DFT results

Task: estimate the r²SCAN result for CaRhAs (space group No. 62).
Answer: share of sunlight that a flat surface absorbs 53 %, plasmonic quality −ε1/ε2 at 633 nm 0.00, reflectance at 633 nm 42 %, transmittance of daylight through a film 10 nm thick 46 %, contrast of the reflectance between polarisations at 633 nm 20 points and mean ε2 of the transitions between bands from 800 to 2500 nm 23.2

Task: estimate the PBE result for MgCd2Se2Te (space group No. 156) (remark: doubtful).
Answer: static dielectric constant 10.6

Task: estimate the r²SCAN result for Pd2P2O7 (space group C2/m).
Answer: magnetic moment 0.00 μB/atom

Q: What does r2SCAN+rVV10 give for PtSeS (space group No. 12)?
A: The formation energy is -0.43 eV/atom.

Task: estimate the PBEsol, from the optical spectrum result for Lu2NiRu (space group Fm-3m) (wavelength: 633, thickness: 10).
Answer: plasma energy of the free electrons 4.28 eV

Task: estimate the r²SCAN result for Sr2HfSnO6 (space group No. 148).
Answer: hole mass in the heaviest direction 2.83 mₑ, holes' distance to the next band at their edge 0.62 eV, electrons' least distance to the next band, among the states near their edge 1.02 eV, holes' least distance to the next band, among the states near their edge 0.00 eV, distance from the electrons' edge to the other spin's 0.00 eV and distance from the holes' edge to the other spin's 0.00 eV

Q: What does HSE06 give for tetradymite (Bi2Te2S) (space group No. 166)?
A: The calculated band gap is 0.78 eV.
In experiments on it, the band gap is 0.22 eV (polycrystal, from the Seebeck coefficient against temperature).

Q: What does PBEsol give for PtAl (space group No. 62)?
A: The volume is 15.1 Å³/atom.

Task: estimate the GFN1-xTB (tight binding) result for copper.
Answer: volume 14.0 Å³/atom
In the lab, Cu (Fm-3m) shows a volume of 11.81 Å³/atom (diffraction).

Task: estimate the PBE0 result for cubic cesium cadmium chloride (space group No. 221) (pressurized to 1 GPa).
Answer: calculated smallest direct gap 4.199 eV
Experiment gives CsCdCl3 (P63/mmc) at ambient pressure an optical gap of 4.75 eV (optical absorption).

Task: estimate the PBEsol result for Li2AgGa (space group No. 216).
Answer: rise of the phonon-limited resistivity with temperature at 300 K 0.37 % per K and product of density and phonon-limited resistivity at 300 K 40.9 μΩ cm g/cm³

Q: What does PBEsol give for Hf2ZrCN2 (space group P3m1)?
A: The resistivity at 300 K is 13.4 μΩ cm.